Simulation summary

Al1 La3 Si2 (Pnma) | r2SCAN | volume 27.1 Å³/atom
A15 Mo$_3$Ge, dilute P dopant | r2SCAN (remark: it replaces Ge; with a chemical potential of -0.62 eV for the replaced atom) | heat of solution from its element -0.68 eV
Ag2 Al4 Ni1 (I4mm), (100) face, thickness t = 4.3 Å | r2SCAN | work function 4.33 eV
Al1 Ga7 Sb8 (F$\bar{4}$3m), at 300 kelvin | r²SCAN+rVV10 | cubic forces at classical thermal displacements percent of harmonic 17 | four phonon percent of heat carrying phonons scattering 19
Ca1 Cu2 Si2 (I4/mmm) | r2SCAN | shear modulus 60.8 GPa | Young's modulus 152 GPa | Poisson ratio 0.25 | density 4.62 g/cm³ | hydrostatic bulk modulus 100 GPa | universal anisotropy index 0.23 [lab value: bulk modulus 93 GPa]
O6 Si1 Sr2 Ti1 (P2$_1$2$_1$2$_1$) | r2SCAN | magnetic moment 0.00 μB/atom
Ga1 Se8 Zr4 (F$\bar{4}$3m) | r²SCAN+rVV10 | formation energy -1.40 eV/atom
Ba2 Mn1 O6 Pu1 (Fm$\bar{3}$m) | r²SCAN+U | magnetisation 0.56 T
N1 Nb2 Zr1 (P4/nmm) | r2SCAN | plasma frequency 4.26 eV | rms Fermi velocity 4.54 ×10⁵ m/s | resistivity times mean free path 13.2 ×10⁻¹⁶ Ω m² | lowest plasma frequency 3.46 eV | highest plasma frequency 4.60 eV | resistivity times mean free path along best axis 11.4 ×10⁻¹⁶ Ω m²
MnFe2Ni (P3m1), neutral Ni-on-Fe antisite (next to 9 Fe and 3 Mn), 36-atom cell | r2SCAN (remark: doubtful: the cells may differ in a second way, such as a distortion that only some of them made, so their differences needn't come from the stated change) | density of states within about 0.4 eV of the Fermi level 0.846 states/eV per atom | spin polarisation near the Fermi level -61.89 %
skutterudite CeFe₄P₁₂, structure from r2SCAN relaxation | TASK | theoretical band gap 0.56 eV [lab value: band gap 0.13 eV (filled skutterudite, single crystal, fit to activated behaviour)]
Al (aluminum), applied [001]–[110] shear of +3.38% | r2SCAN | mean distance to the nearest neighbour 2.791 Å | shortest distance from Al to its first shell of neighbours 2.791 Å | longest distance from Al to its first shell of neighbours 2.858 Å